First-principles data

Sb2TeSe2 (R3m) by hybrid DFT (HSE06) -> calculated smallest direct band-gap energy Eg,dir 0.64 eV, calculated band gap with SOC 0.33 eV
Cs2NaAsS4 (C2/m) by hybrid DFT (HSE06) -> calculated smallest direct band-gap energy Eg,dir 3.10 eV, calculated band gap with SOC 3.10 eV
Li2Pd(OH)6·2H2O (P21/c) by hybrid DFT (HSE06) -> calculated smallest direct band-gap energy Eg,dir 4.20 eV, calculated band gap with SOC 4.11 eV
MgBeSn2P4 (I-4) by hybrid DFT (HSE06) -> calculated smallest direct band-gap energy Eg,dir 1.95 eV, calculated band gap with SOC 1.86 eV
Cs2AgF5 (P4/mmm) by hybrid DFT (HSE06) -> calculated smallest direct band-gap energy Eg,dir 1.88 eV
La4FeOS6 (P6_3mc) by hybrid DFT (HSE06) -> calculated smallest direct band-gap energy Eg,dir 2.70 eV
ThPo2 (P-3m1) by r2SCAN+rVV10 -> calculated smallest direct band-gap energy Eg,dir 1.65 eV, calculated band gap with SOC 0.83 eV
RuTeS (P2_13) by hybrid DFT (HSE06) -> calculated smallest direct band-gap energy Eg,dir 1.68 eV, calculated band gap with SOC 1.27 eV
Na2Pb3ThS6 (C2/m) by r2SCAN+rVV10 -> calculated smallest direct band-gap energy Eg,dir 2.37 eV, calculated band gap with SOC 1.97 eV
antiperovskite Li3OBr (Pm-3m) by hybrid DFT (HSE06) -> calculated smallest direct band-gap energy Eg,dir 5.88 eV
K3BiPu2Se6 (C2/m) by hybrid DFT (HSE06) -> calculated smallest direct band-gap energy Eg,dir 2.68 eV
Ca2GeS4 (Ama2) by DFT (r2SCAN) -> calculated smallest direct band-gap energy Eg,dir 2.90 eV
AgCrO3F (C2/m) by hybrid DFT (HSE06) -> calculated smallest direct band-gap energy Eg,dir 2.85 eV, calculated band gap with SOC 2.75 eV
HF (Cmcm) by r2SCAN+rVV10 -> calculated smallest direct band-gap energy Eg,dir 8.15 eV
alpha-FeSO4 by hybrid DFT (HSE06) -> calculated smallest direct band-gap energy Eg,dir 3.94 eV
CsGdS4 (P4/nbm) by hybrid DFT (HSE06) -> calculated smallest direct band-gap energy Eg,dir 2.31 eV
CsTlCeF6 (P312) by hybrid DFT (HSE06) -> calculated smallest direct band-gap energy Eg,dir 3.71 eV, calculated band gap with SOC 3.62 eV, calculated direct band gap with SOC 3.62 eV
SrBiO3 (R3) by hybrid DFT (HSE06) -> calculated smallest direct band-gap energy Eg,dir 2.97 eV, calculated band gap with SOC 2.91 eV, calculated direct band gap with SOC 2.96 eV
Cu2AlCrO4 (P-3m1) by hybrid DFT (HSE06) -> calculated smallest direct band-gap energy Eg,dir 3.62 eV [measured: Cu2AlCrO4 (alloy, R-3m): smallest direct gap 3.17 eV (film, transmittance)]
C9H6AuClN3PS3 (P-1) by hybrid DFT (HSE06) -> calculated smallest direct band-gap energy Eg,dir 4.05 eV, calculated band gap with SOC 3.99 eV, calculated direct band gap with SOC 4.01 eV
BeCdSi2As4 (I-4) by hybrid DFT (HSE06) -> calculated smallest direct band-gap energy Eg,dir 1.85 eV
NaTlPb2Cl6 (R3) by hybrid DFT (HSE06) -> calculated smallest direct band-gap energy Eg,dir 4.32 eV, calculated band gap with SOC 3.16 eV, calculated direct band gap with SOC 3.22 eV
LiBa2TcH6 (P-3m1) by hybrid DFT (HSE06) -> calculated smallest direct band-gap energy Eg,dir 2.61 eV, calculated band gap with SOC 2.50 eV
GaAlSb2 (Pmn2_1) by r2SCAN+rVV10 -> calculated smallest direct band-gap energy Eg,dir 1.21 eV